First-principles data

MnB4 (manganese tetraboride) (space group No. 58) (600 K) was studied in DFT (r2SCAN), where its median MFP of heat-carrying phonons equals 36 nm, its median velocity of the phonons responsible for heat conduction equals 6.6 km/s and its κ-weighted median phonon relaxation time equals 5.7 ps.

WCrCoIr (space group Pmmm) was studied in DFT (r2SCAN), where its W 5d contribution to N(EF) in states per eV per W atom equals 0.55, its Cr 3d contribution to N(EF) in states per eV per Cr atom equals 0.93, its Co 3d contribution to N(EF) in states per eV per Co atom equals 0.77 and its Ir 5d contribution to N(EF) in states per eV per Ir atom equals 0.48.

Sc2SbS (space group No. 62) was studied in Ziman's formula (on r2SCAN's electron-phonon coupling, with PBEsol's spin-orbit correction), where its temperature coefficient of the phonon-limited resistivity at 300 K equals 0.382 % per K.

Antisite calcium on the strontium sublattice in Ca5SrS6 (space group No. 12) was studied in DD-RSH-CAM (remark: further charges may be stable), where its (2+/0) transition level above the valence band equals 0.13 eV and its (2+/0) transition level below the conduction band equals 4.10 eV.

Within r2SCAN+rVV10, K2AgCl4 (space group P4/mmm) is found to have an E_above_hull of 33 meV atom⁻¹, a cohesive energy Ec of 3.03 eV per atom and a ρ_calc of 2.68 g/cm³.

Within DFT (r2SCAN), Ru2Si3 (space group P21/c) is found to have a cell volume per atom of 14 Å³/atom. When Ru2Si3 (P-4c2) is measured, the volume is 13.47 Å³/atom (diffraction).

Within DFT (r2SCAN), CuRhNi2 (space group No. 139) is found to have an EFG tensor eigenvalue Vzz for Ni of -1.11 ×10²¹ V/m², an EFG asymmetry (Ni) of 0.00, a Ni NQCC (absolute value) of 4.36 MHz, a max. NQR freq. (Ni) of 2.18 MHz, an EFG tensor eigenvalue Vzz for Rh of 0.17 ×10²¹ V/m² and an EFG asymmetry (Rh) of 0.00.

ZnMg14CuO16 (space group No. 123) was studied in hybrid DFT (HSE06), where its largest unsigned sphere-projected magnetic moment among copper sites equals 0.75 Bohr magnetons.

CuNi3La2As4 (space group No. 115) was studied in DFT (r2SCAN), where its cell volume per atom equals 17 Å³/atom.

Within r2SCAN+rVV10, a neutral copper vacancy in AlHg2CuSe4 (space group No. 82) (Cu-rich) is found to have an unrelaxed E_form of 0.68 eV.

Li2Rb2SeTe (space group No. 99) (cell parameters taken from K2Li2SeTe) was studied in hybrid DFT (HSE06), where its calculated Eg equals 3.4 eV.

TaAu3Te4 (space group No. 215) was studied in r2SCAN and r2SCAN+rVV10, where its largest linear electro-optic coefficient equals 1.92 pm/V, its largest EO figure of merit n³r equals 57.4 pm/V, its maximum electro-optic figure of merit n³r/ε (ε along the field) equals 5.42 pm/V and its refractive index equals 3.104.

RhNi3Ti4 (space group No. 166) was studied in DFT (r2SCAN), where its absorption cross section per unit volume of a small sphere in water from 400 to 700 nm equals 11 μm²/μm³ and its absorption cross section per unit volume of a small sphere in water from 700 to 1350 nm equals 6.9 μm²/μm³.

Within r2SCAN+rVV10, a film of α-V2C (010) on trigonal CaCd2As2 (0001) (remark: this method failed a lab check: work of separation) is found to have a work of separation of 2.05 J m⁻².

Within r2SCAN+rVV10, Sr2LaGaSe5 (space group Cmc21) is found to have a bulk elastic modulus of 42 GPa.

ScZrN (space group P3m1) was studied in PET-OMAD-S (machine-learned potential) (remark: without LO-TO splitting), where its maximum zone-center phonon frequency (no LO-TO splitting) equals 532 1/cm.

Pu2CrNaN4 (space group No. 63) was studied in DFT (r2SCAN), where its EFG tensor eigenvalue Vzz for Na equals 0.47 ×10²¹ V/m², its EFG asymmetry (Na) equals 0.07, its Na NQCC (absolute value) equals 1.19 MHz, its max. NQR freq. (Na) equals 0.594 MHz, its EFG tensor eigenvalue Vzz for Cr equals -7.95 ×10²¹ V/m² and its EFG asymmetry (Cr) equals 0.46.

Within r2SCANh, NaLuS2 (sodium lutetium sulfide) (space group No. 166) is found to have a calculated smallest valence-to-conduction band separation at the same k-point of 4.33 eV.

Within r2SCAN with HSE06 band edges, magnesium-site zirconium in Zn7MgSe8 (space group No. 216) (remark: further charges may be stable) is found to have a (2+/+) double donor level above the valence band of 1.49 eV, a (2+/+) double donor level below the conduction band of 1.00 eV, a (+/0) donor level above the valence band of 2.31 eV and a (+/0) donor level below the conduction band of 0.18 eV.

C18H32CuN2O16 (space group No. 2) was studied in r2SCAN+rVV10, where its cell volume per atom equals 8 Å³/atom.

Within DFT (r2SCAN), Ba2Pt5B4 (space group C2/m) is found to have an absorption cross section per unit volume of a small sphere in water from 400 to 700 nm of 16 μm²/μm³ and an absorption cross section per unit volume of a small sphere in water from 700 to 1350 nm of 7.1 μm²/μm³.

La4Sb2Te (space group No. 122) was studied in r2SCAN+rVV10, where its absorptive part of the interband relative permittivity at 3 eV equals 7.8 and its absorptive part of the interband relative permittivity at 5 eV equals 8.2.

Within r2SCAN and HSE06, LaRuF6 (space group Fm-3m) (remark: has imaginary modes) is found to have a static k value of 5.

Within DFT (r2SCAN), TiP2O7 (titanium pyrophosphate) (space group No. 205) is found to have a ρ_calc of 2.73 g/cm³, an energy above the convex hull of competing phases of 26 meV atom⁻¹ and a cohesive energy Ec of 5.80 eV per atom. As measured, TiP2O7 (cubic, Pa-3) has a density of 3.106 g/cm³ (x-ray data).